| Crystal | Space group | System | expt. | Method | Atomic volume [Å³/atom] |
|---|---|---|---|---|---|
| Hg2Ta2O7 | Imma | - | - | r2SCAN | 13.1 |
| (NH4)2WCl6 | Fm-3m | - | - | r2SCAN+rVV10 | 13.8 |
| TlInS2 | I4/mcm | - | TlInS2 (P63/mmc): volume 23.43 Å³/atom (diffraction) | HSE06+D3 | 24.4 |
| HfSiSe | P4/nmm | - | volume 18.27 Å³/atom (diffraction) | r2SCAN | 19.3 |
| rock-salt ScAs | Fm-3m | - | volume 20.39 Å³/atom (diffraction) | r2SCAN | 20.5 |
| Rh3Te2 | Cmcm | - | volume 17.70 Å³/atom (diffraction) | PBEsol | 17.6 |
| half-Heusler HfNiSn | F-43m | at 4 GPa | HfNiSn (F-43m) at ambient pressure: volume 18.77 Å³/atom (diffraction) | PET-OMAD-S (machine-learned potential) | 17.8 |
| rock-salt ZnO | Fm-3m | - | ZnO (P63mc): volume 11.90 Å³/atom (298 K, diffraction) | PET-OMAD-S (machine-learned potential) | 9.7 |
| half-Heusler LiAlSi | - | +2% biaxial strain in the (110) plane | unstrained LiAlSi (F-43m): volume 17.38 Å³/atom (diffraction) | r2SCAN | 17.9 |
| Cs3Zr4Se8 | Pm | - | - | r2SCAN+rVV10 | 29.3 |
| NaAsS2 | C2/c | - | NaAsS2 (P21/c): volume 23.00 Å³/atom (diffraction) | r2SCAN+rVV10 | 21.9 |
| VMoP2 | P-6m2 | - | - | r2SCAN | 13.8 |
| WMo2 | I4/mmm | - | - | PET-MAD-S 1.6 (machine-learned potential) | 15.9 |
| KO3Br | R3m | - | volume 16.95 Å³/atom (diffraction) | r2SCAN | 16.8 |
| CuMoSe2F | P-6m2 | - | - | r2SCAN | 17.0 |
| LiNiF4 | C2 | - | - | r2SCAN+U | 10.4 |
| Cu4I3Cl | P-43m | - | - | r2SCAN+rVV10 | 24.7 |
| (H3O)Na3(SO4)2·H2O | P1 | no spin | - | r2SCAN | 13.2 |
| TiTaGe2 | R-3m | - | - | PET-OMAD-S (machine-learned potential) | 17.1 |
| CsAuHg | Cmcm | - | - | r2SCAN+rVV10 | 35.3 |
| SrCuTaS4 | I222 | - | - | r2SCAN | 23.8 |
| Pt2IrTe4 | R-3m | - | - | r2SCAN+rVV10 | 23.4 |
| Cu3Au-type Pd3Pb | - | - | volume 16.16 Å³/atom (diffraction) | LDA | 16.0 |
| L10 PdAg | P4/mmm | - | - | PBEsol | 15.5 |
| MnVO4 | C2/c | - | - | r2SCAN+U | 12.2 |
| TaMn4Fe3 | P-3m1 | - | - | r2SCAN | 13.5 |
| Be4OF6 | P21 | - | - | r2SCAN | 9.5 |
| cubic KCaF3 | - | - | - | MACE-MPA-0+D3(BJ) (machine-learned potential) | 17.7 |
| CsYCd3S5 | R3m | - | - | r2SCAN | 26.9 |
| PdSb6 | R-3 | - | - | r2SCAN | 26.6 |
| rock-salt KBr | Fm-3m | - | volume 35.69 Å³/atom (diffraction) | LDA | 32.3 |
| cubic diamond (C) | - | at 12 GPa | C (Fd-3m) at ambient pressure: volume 5.67 Å³/atom (293 K, diffraction) | non-SCC DFTB (tight binding) | 5.5 |